DFT results

1. In4 Se8 Sn1 [R3m], +3% uniaxial strain along [1-100]: r2SCAN lattice constant a 8.113 Å, lattice constant c 19.41 Å, density 5.582 g/cm³, mean distance to the nearest neighbour 2.652 Å, shortest distance from Sn to its first shell of neighbours 2.647 Å, longest distance from Sn to its first shell of neighbours 2.934 Å
2. Li16 N8 O1 Ta2 [R-3]: r2SCAN electron mass (in the ab plane) 0.79 m_e, electron mass (along c) 0.97 m_e
3. Cu2 Ga1 In1 Se2 Te2 [C2], Co_Cu center, site 2b at 0 0.27 0.5: r2SCAN+rVV10 with HSE06 band edges (remark: further charges may be stable) emission width at 300 K (electron capture at charge +1) 0.20 eV
4. Ba1 Li2 Mg2 Si2 [R-3m]: r2SCAN lattice constant a 4.568 Å, lattice constant c 26.18 Å [experiment: a = 4.578, c = 26.052 Å (293 K, diffraction)]
5. Rb3YbF6 [P21/c]: HSE06 theoretical least direct gap 6.79 eV
6. argutite (germanium(IV) oxide): r2SCANh theoretical band gap 3.7 eV [experiment: band gap = 4.68 eV (rutile)]
7. ordered VS1.5Te0.5 [P3m1]: rSCAN (remark: doubtful: it includes the strain energy of another functional's geometry) formation energy -0.9 eV/atom
8. MnCoB3 [Cmcm]: r2SCAN mean Bader charge (Mn) 1.00 e, mean Bader charge (Co) 0.27 e, mean Bader charge (B) -0.42 e
9. F-43m InAs(100) on Pnma MoO3(100): r2SCAN+rVV10 with HSE06 band edges valence offset (film less substrate) 2.94 eV, conduction offset (film less substrate) 0.03 eV
10. C1 Nb1 Sc1 Sn1 [P63mc]: r2SCAN formation energy -0.7 eV/atom
11. H1 Np1 Rh3 [Pm-3m]: r2SCAN states at the Fermi level 0.82 per eV per atom
12. Ag2 As2 Ge1 Sn1 [P1], on the lattice of Au2SnGeAs2: r2SCAN theoretical band gap 0.0 eV